Compound & Space group & Functional & Result & lab value \\
\hline
Ag2OF2 & No. 12 & DFT-r2SCAN & shear modulus of elasticity 4.5 GPa; Young's modulus of elasticity 13.0 GPa; ν 0.42; ρ_calc 5.77 g/cc; hydrostatic bulk modulus 21.5 GPa; universal anisotropy index (5G_V/G_R + K_V/K_R − 6) 8.1 & - \\
monoclinic rubidium tantalate & - & DFT-r2SCAN & shear modulus of elasticity 29 GPa; Young's modulus of elasticity 78 GPa & - \\
NpRb2F8 & No. 139 & DFT-r2SCAN & shear modulus of elasticity 5.1 GPa; Young's modulus of elasticity 14.1 GPa; ν 0.37; ρ_calc 3.85 g/cc; hydrostatic bulk modulus 16.6 GPa; universal anisotropy index (5G_V/G_R + K_V/K_R − 6) 0.83 & - \\
Nb4SiTe4 & No. 55 & r²SCAN+rVV10 & shear modulus of elasticity 20 GPa; Young's modulus of elasticity 48 GPa & - \\
BiBa5P2 & No. 140 & r²SCAN+rVV10 & shear modulus of elasticity 19.3 GPa; Young's modulus of elasticity 47.4 GPa; ν 0.23; ρ_calc 5.21 g/cc; hydrostatic bulk modulus 29.2 GPa; universal anisotropy index (5G_V/G_R + K_V/K_R − 6) 0.09 & - \\
Al5Ir6Mg & No. 71 & DFT-r2SCAN & shear modulus of elasticity 140 GPa; Young's modulus of elasticity 352 GPa & - \\
NpBaO4 & No. 57 & r²SCAN+rVV10 & shear modulus of elasticity 41 GPa; Young's modulus of elasticity 108 GPa & - \\
ZrPdPtIn & F-43m & DFT-r2SCAN & shear modulus of elasticity 32.1 GPa; Young's modulus of elasticity 90.3 GPa; ν 0.41; ρ_calc 11.8 g/cc; hydrostatic bulk modulus 165 GPa; universal anisotropy index (5G_V/G_R + K_V/K_R − 6) 2.9 & - \\
C4H12Cu2F4N2O4 & C2/c & r²SCAN+rVV10 & shear modulus of elasticity 10.3 GPa; Young's modulus of elasticity 26.6 GPa; ν 0.29; ρ_calc 2.37 g/cc; hydrostatic bulk modulus 16.2 GPa; universal anisotropy index (5G_V/G_R + K_V/K_R − 6) 2.2 & - \\
Tc4Sr3O12 & No. 166 & DFT-r2SCAN & shear modulus of elasticity 97 GPa; Young's modulus of elasticity 250 GPa & - \\
Ge11Se20F4 & No. 81 & r²SCAN+rVV10 & shear modulus of elasticity 11 GPa; Young's modulus of elasticity 27 GPa & - \\
NaBaCe2C4O12F & No. 194 & r²SCAN+U & shear modulus of elasticity 34.7 GPa; Young's modulus of elasticity 91.4 GPa; ν 0.32; ρ_calc 4.50 g/cc; hydrostatic bulk modulus 82.1 GPa; universal anisotropy index (5G_V/G_R + K_V/K_R − 6) 0.60 & - \\
Zn2RhNi & No. 225 & DFT-r2SCAN & shear modulus of elasticity 70.3 GPa; Young's modulus of elasticity 187 GPa; ν 0.33; ρ_calc 9.72 g/cc; hydrostatic bulk modulus 184 GPa; universal anisotropy index (5G_V/G_R + K_V/K_R − 6) 1.5 & - \\
Rh12GaB6 & Im-3 & DFT-r2SCAN & shear modulus of elasticity 72.3 GPa; Young's modulus of elasticity 197 GPa; ν 0.36; ρ_calc 10.4 g/cc; hydrostatic bulk modulus 235 GPa; universal anisotropy index (5G_V/G_R + K_V/K_R − 6) 0.06 & - \\
Ag2Mg2La & No. 139 & DFT-r2SCAN & shear modulus of elasticity 13.5 GPa; Young's modulus of elasticity 37.5 GPa; ν 0.39; ρ_calc 5.60 g/cc; hydrostatic bulk modulus 55.5 GPa; universal anisotropy index (5G_V/G_R + K_V/K_R − 6) 2.9 & - \\
Zr6AlCaN8 & No. 160 & DFT-r2SCAN & shear modulus of elasticity 144 GPa; Young's modulus of elasticity 356 GPa & - \\
Ga2Mn2Sc2C & No. 12 & DFT-r2SCAN & shear modulus of elasticity 67.3 GPa; Young's modulus of elasticity 162 GPa; ν 0.21; ρ_calc 5.35 g/cc; hydrostatic bulk modulus 91.6 GPa; universal anisotropy index (5G_V/G_R + K_V/K_R − 6) 0.42 & - \\
BiCdSrBaAs & No. 36 & r²SCAN+rVV10 & shear modulus of elasticity 21.3 GPa; Young's modulus of elasticity 53.7 GPa; ν 0.26; ρ_calc 6.17 g/cc; hydrostatic bulk modulus 36.3 GPa; universal anisotropy index (5G_V/G_R + K_V/K_R − 6) 0.60 & - \\
NbCu2LaBa2O8 & No. 140 & DFT-r2SCAN & shear modulus of elasticity 73.8 GPa; Young's modulus of elasticity 187 GPa; ν 0.27; ρ_calc 6.67 g/cc; hydrostatic bulk modulus 130 GPa; universal anisotropy index (5G_V/G_R + K_V/K_R − 6) 0.37 & - \\
Pt3IrLa2Si4 & No. 115 & DFT-r2SCAN & shear modulus of elasticity 57.0 GPa; Young's modulus of elasticity 152 GPa; ν 0.34; ρ_calc 10.8 g/cc; hydrostatic bulk modulus 155 GPa; universal anisotropy index (5G_V/G_R + K_V/K_R − 6) 1.8 & - \\
InY2Te4 & No. 227 & r²SCAN+rVV10 & shear modulus of elasticity 10.1 GPa; Young's modulus of elasticity 27.8 GPa; ν 0.38; ρ_calc 5.28 g/cc; hydrostatic bulk modulus 38.1 GPa; universal anisotropy index (5G_V/G_R + K_V/K_R − 6) 0.31 & - \\
ZnZr2As & No. 38 & DFT-r2SCAN & shear modulus of elasticity 68.8 GPa; Young's modulus of elasticity 175 GPa; ν 0.27; ρ_calc 7.20 g/cc; hydrostatic bulk modulus 129 GPa; universal anisotropy index (5G_V/G_R + K_V/K_R − 6) 0.90 & - \\
Al3V4Zr2N3 & No. 15 & DFT-r2SCAN & shear modulus of elasticity 125 GPa; Young's modulus of elasticity 298 GPa; ν 0.19; ρ_calc 5.48 g/cc; hydrostatic bulk modulus 160 GPa; universal anisotropy index (5G_V/G_R + K_V/K_R − 6) 0.05 & - \\
stannite-type copper cadmium tin sulphide & - & r²SCAN+rVV10 & shear modulus of elasticity 25 GPa; Young's modulus of elasticity 67 GPa & - \\
Ho2Si4CN6 & No. 14 & DFT-r2SCAN & shear modulus of elasticity 110 GPa; Young's modulus of elasticity 275 GPa; ν 0.25; ρ_calc 5.94 g/cc; hydrostatic bulk modulus 177 GPa; universal anisotropy index (5G_V/G_R + K_V/K_R − 6) 0.26 & bulk modulus = 162 GPa (nitridocarbidosilicate, powder, high-pressure experiment) \\
In2AgBaGe & No. 107 & DFT-r2SCAN & shear modulus of elasticity 26.7 GPa; Young's modulus of elasticity 68.1 GPa; ν 0.27; ρ_calc 6.91 g/cc; hydrostatic bulk modulus 50.4 GPa; universal anisotropy index (5G_V/G_R + K_V/K_R − 6) 0.33 & - \\
Ni2WC8N8 & No. 140 & DFT-r2SCAN & shear modulus of elasticity 18.1 GPa; Young's modulus of elasticity 46.6 GPa; ν 0.29; ρ_calc 2.27 g/cc; hydrostatic bulk modulus 34.3 GPa; universal anisotropy index (5G_V/G_R + K_V/K_R − 6) 19 & - \\
Pb2Ti4O9F2 & C2/m & r²SCAN+U & shear modulus of elasticity 61 GPa; Young's modulus of elasticity 158 GPa & - \\
WTa3 & No. 63 & DFT-r2SCAN & shear modulus of elasticity 73.5 GPa; Young's modulus of elasticity 199 GPa; ν 0.35; ρ_calc 17.3 g/cc; hydrostatic bulk modulus 227 GPa; universal anisotropy index (5G_V/G_R + K_V/K_R − 6) 0.03 & - \\
MnTl2F6 & No. 225 & r²SCAN+U & shear modulus of elasticity 6.6 GPa; Young's modulus of elasticity 18.2 GPa; ν 0.38; ρ_calc 6.28 g/cc; hydrostatic bulk modulus 24.4 GPa; universal anisotropy index (5G_V/G_R + K_V/K_R − 6) 0.00 & - \\
Ti8N7 & No. 69 & DFT-r2SCAN & shear modulus of elasticity 172 GPa; Young's modulus of elasticity 424 GPa & - \\
Ba3Al2H6P6O18 & No. 148 & DFT-r2SCAN & shear modulus of elasticity 38.0 GPa; Young's modulus of elasticity 96.3 GPa; ν 0.27; ρ_calc 3.58 g/cc; hydrostatic bulk modulus 66.9 GPa; universal anisotropy index (5G_V/G_R + K_V/K_R − 6) 0.23 & - \\